[HSE06 hybrid DFT] amorphous Si2N2O, N on O's site, mean over sites (remark: this method failed its lab check in oxides; a learned potential made the glass): (+/0) CTL above the VBM = 0.61 eV, (+/0) CTL below the CBM = 4.08 eV, (0/-) CTL above the VBM = 1.43 eV, (0/-) CTL below the CBM = 3.25 eV
[r2SCAN meta-GGA] half-Heusler AsCdLi: incompressibility = 52 GPa
[HSE06 hybrid DFT] scheelite-type PbWO4 (I41/a) (remark: without LO-TO splitting): highest phonon wavenumber at q = 0 (without LO–TO splitting) = 943 cm⁻¹; vs experiment: highest zone-centre phonon 906 cm⁻¹ (scheelite, 300 K, Raman scattering)
[DFT (PBEsol)] A15 Cr3Si, (100) surface, spin-restricted: surface formation energy = 3.21 J/m^2
[DFT (PBEsol)] Bi2OsSc6 (#189): ω_log (with SOC) = 10.7 meV, clean-limit London penetration depth with spin-orbit coupling = 136 nm, clean-limit coherence length with SOC = 69 nm, superconducting gap anisotropy on the Fermi surface including spin-orbit coupling = 42 %, λep⟨(ħω)²⟩ including spin–orbit effects = 148 meV²
[r2SCAN meta-GGA] AgGe2O6Sr (#15): formation energy relative to the convex hull = 94 meV atom⁻¹, atomization energy per atom = 4.69 eV per atom, density ρ = 4.75 g cm⁻³
[r²SCAN+rVV10] cubic Al(100) grown on cubic MgPd(100): work of interfacial separation = 3.48 J/m^2, d_min (film–substrate) = 2.36 Å, work function of Al minus that of MgPd = -0.221 eV
[DFT (PBEsol)] AcLaS4 (#8): transverse wave speed cT in a polycrystalline solid = 2.148 km s⁻¹, θD from elastic constants = 242.2 K